{"formula": "NaHfTe2", "sg": "P-3m1", "xc": "r2SCAN+rVV10", "ΔE_hull [meV per atom]": 27, "cohesive energy Ec [eV/atom]": 4.20, "D(EF) [per eV per atom]": 0.48, "unrenormalized Sommerfeld coefficient γ0 [mJ/(mol K²)]": 4.52, "calculated density [g/cm^3]": 6.96, "formation enthalpy with spin-orbit coupling [eV/atom]": -0.987}
{"formula": "Sr3Si5", "sg": "Fdd2", "xc": "r2SCAN meta-GGA", "ΔE_hull [meV per atom]": 29, "cohesive energy Ec [eV/atom]": 4.02, "D(EF) [per eV per atom]": 0.18, "unrenormalized Sommerfeld coefficient γ0 [mJ/(mol K²)]": 3.44, "calculated density [g/cm^3]": 3.27}
{"formula": "LaScPd2Zn2", "sg": "P-3m1", "xc": "r2SCAN meta-GGA", "ΔE_hull [meV per atom]": 27, "cohesive energy Ec [eV/atom]": 3.89, "D(EF) [per eV per atom]": 0.77, "unrenormalized Sommerfeld coefficient γ0 [mJ/(mol K²)]": 10.92, "calculated density [g/cm^3]": 7.37}
{"formula": "LaAgSb2", "sg": "P4/nmm", "xc": "r2SCAN+rVV10", "vibrational entropy at 50 K [J/(mol K)]": 28.8, "vibrational entropy at 100 K [J/(mol K)]": 76.8, "vibrational entropy at 200 K [J/(mol K)]": 139.2, "vibrational entropy at 298 K [J/(mol K)]": 177.6, "vibrational entropy at 600 K [J/(mol K)]": 246.8, "vibrational entropy at 1000 K [J/(mol K)]": 297.2}
{"formula": "TaFe4Au", "sg": "F-43m", "xc": "r2SCAN meta-GGA", "ΔE_hull [meV per atom]": 29, "cohesive energy Ec [eV/atom]": 5.03, "D(EF) [per eV per atom]": 1.15, "unrenormalized Sommerfeld coefficient γ0 [mJ/(mol K²)]": 16.32, "calculated density [g/cm^3]": 12.39, "formation enthalpy with spin-orbit coupling [eV/atom]": -0.033}
{"formula": "Ru9O10", "sg": "P-1", "xc": "PBEsol+DMFT", "Sommerfeld parameter γ [mJ/(mol K²)]": 74.67}
{"formula": "Ni8Ge2Sb", "sg": "C2/m", "xc": "r2SCAN meta-GGA", "ΔE_hull [meV per atom]": 71, "cohesive energy Ec [eV/atom]": 4.47, "D(EF) [per eV per atom]": 0.64, "unrenormalized Sommerfeld coefficient γ0 [mJ/(mol K²)]": 16.5, "calculated density [g/cm^3]": 9.30, "formation enthalpy with spin-orbit coupling [eV/atom]": -0.152}
{"formula": "YNi4Sb2", "sg": "P42/mnm", "xc": "PBEsol+DMFT", "Sommerfeld parameter γ [mJ/(mol K²)]": 17.017}
{"formula": "Ni5Pt6Sb", "sg": "Immm", "xc": "r2SCAN meta-GGA", "ΔE_hull [meV per atom]": 41, "cohesive energy Ec [eV/atom]": 5.13, "D(EF) [per eV per atom]": 0.80, "unrenormalized Sommerfeld coefficient γ0 [mJ/(mol K²)]": 22.4, "calculated density [g/cm^3]": 15.79, "formation enthalpy with spin-orbit coupling [eV/atom]": -0.124}
{"formula": "Mg5IrAu2", "sg": "Pbam", "xc": "r2SCAN meta-GGA", "ΔE_hull [meV per atom]": 27, "cohesive energy Ec [eV/atom]": 3.27, "D(EF) [per eV per atom]": 0.22, "unrenormalized Sommerfeld coefficient γ0 [mJ/(mol K²)]": 4.16, "calculated density [g/cm^3]": 8.45, "formation enthalpy with spin-orbit coupling [eV/atom]": -0.460}
{"formula": "AgGa2Al2", "sg": "R-3m", "xc": "r2SCAN meta-GGA", "ΔE_hull [meV per atom]": 101, "cohesive energy Ec [eV/atom]": 3.06, "D(EF) [per eV per atom]": 0.35, "unrenormalized Sommerfeld coefficient γ0 [mJ/(mol K²)]": 4.15, "calculated density [g/cm^3]": 5.91}
{"formula": "C40 tantalum disilicide", "xc": "Eliashberg theory (on r2SCAN's linear response, with PBEsol's spin-orbit correction)", "r2SCAN electronic specific heat coefficient γ, including any spin-orbit correction [mJ/(mol K²)]": 3.15, "superconducting transition temperature from anisotropic Eliashberg theory in r2SCAN, including any correction for spin-orbit coupling [K]": 0.5, "λ": 0.40, "isotropic Eliashberg Tc [K]": 0.4, "r2SCAN London penetration depth λL in the clean limit, including any SOC correction [nm]": 64, "r2SCAN superconducting coherence length in the clean limit, including any spin-orbit correction [nm]": 1100, "measured": "Sommerfeld coefficient 3.21 mJ/(mol K²) (low-temperature specific heat), superconducting temperature 0.35 K (on a single crystal)"}
{"formula": "Y4NiGa3", "sg": "Pmm2", "xc": "r2SCAN, harmonic", "vibrational contribution to the entropy at 298 K using the r²SCAN functional [J/(mol K)]": 312.8, "max. phonon frequency at q = 0 (r2SCAN, without NAC) [cm^-1]": 204, "r2SCAN most negative phonon frequency (0 if no imaginary modes) [cm^-1]": 0, "lowest optical phonon frequency ω_opt(Γ) in r2SCAN (< 0 if imaginary) [cm^-1]": 54, "phonon DOS centroid (r2SCAN) [cm^-1]": 127, "r2SCAN ZPE [meV per atom]": 23.7}
{"formula": "LaMg4", "sg": "I4/m", "xc": "r2SCAN meta-GGA", "ΔE_hull [meV per atom]": 66, "cohesive energy Ec [eV/atom]": 2.22, "D(EF) [per eV per atom]": 0.46, "unrenormalized Sommerfeld coefficient γ0 [mJ/(mol K²)]": 5.45, "calculated density [g/cm^3]": 2.98}
{"formula": "MoPd", "sg": "Pmma", "xc": "DFT (PBEsol)", "lowest Γ-point phonon frequency excluding acoustic modes (imaginary reported as negative) [cm^-1]": 98.62, "directionally averaged linear coefficient of thermal expansion (CTE) at 300 K [×10⁻⁶ K⁻¹]": 7.691, "heat-capacity-weighted average of the mode Grüneisen parameters at 300 K": 2.197, "constant-pressure heat capacity (Cp) at 300 K [J/(mol K)]": 48.82, "third-law entropy at 298.15 K [J/(mol K)]": 63.54}
{"formula": "Tm3Os", "sg": "Pnma", "xc": "r2SCAN meta-GGA", "remark": "4f levels left out", "ΔE_hull [meV per atom]": 0.0, "D(EF) [per eV per atom]": 0.61, "unrenormalized Sommerfeld coefficient γ0 [mJ/(mol K²)]": 5.72, "calculated density [g/cm^3]": 11.58, "formation enthalpy with spin-orbit coupling [eV/atom]": -0.368}
{"formula": "RbAgCrBr6", "sg": "P312", "xc": "r2SCAN+U+rVV10", "ΔE_hull [meV per atom]": 96, "D(EF) [per eV per atom]": 0.90, "unrenormalized Sommerfeld coefficient γ0 [mJ/(mol K²)]": 18.99, "calculated density [g/cm^3]": 4.04}
{"formula": "ordered Cu2Sn0.5Ge0.5", "sg": "Cmcm", "xc": "r2SCAN meta-GGA", "ΔE_hull [meV per atom]": 34, "cohesive energy Ec [eV/atom]": 3.75, "D(EF) [per eV per atom]": 0.33, "unrenormalized Sommerfeld coefficient γ0 [mJ/(mol K²)]": 2.31, "calculated density [g/cm^3]": 8.57, "formation enthalpy with spin-orbit coupling [eV/atom]": 0.035}
{"formula": "CrAl", "sg": "Fd-3m", "case": "(110) in-plane biaxial strain of +3%", "xc": "PBEsol+DMFT", "Sommerfeld parameter γ [mJ/(mol K²)]": 1.532}
{"formula": "LiTi2N3", "sg": "Immm", "xc": "r2SCAN, harmonic, at constant volume", "CV(298 K) from r2SCAN harmonic phonons [J/(mol K)]": 107.4}
{"formula": "AlB2-type TiB2", "sg": "P6/mmm", "case": "-1.5% uniaxial strain along [11-20]", "xc": "PBEsol+DMFT", "Sommerfeld parameter γ [mJ/(mol K²)]": 1.071, "measured": "unstrained TiB2 (P6/mmm): Sommerfeld coefficient 1.08 mJ/(mol K²)"}
{"formula": "La2CoIr4P3", "sg": "P-4m2", "xc": "r2SCAN meta-GGA", "ΔE_hull [meV per atom]": 65, "cohesive energy Ec [eV/atom]": 6.08, "D(EF) [per eV per atom]": 0.44, "unrenormalized Sommerfeld coefficient γ0 [mJ/(mol K²)]": 10.3, "calculated density [g/cm^3]": 11.72, "formation enthalpy with spin-orbit coupling [eV/atom]": -0.945}
{"formula": "V6WFe", "sg": "Amm2", "xc": "r2SCAN meta-GGA", "ΔE_hull [meV per atom]": 31, "cohesive energy Ec [eV/atom]": 5.12, "D(EF) [per eV per atom]": 0.88, "unrenormalized Sommerfeld coefficient γ0 [mJ/(mol K²)]": 16.56, "calculated density [g/cm^3]": 8.53, "formation enthalpy with spin-orbit coupling [eV/atom]": -0.032}
{"formula": "ordered Mg0.5Cd0.5CoNiIn", "sg": "P-4m2", "case": "at 4 GPa", "xc": "PBEsol+DMFT", "Sommerfeld parameter γ [mJ/(mol K²)]": 12.376}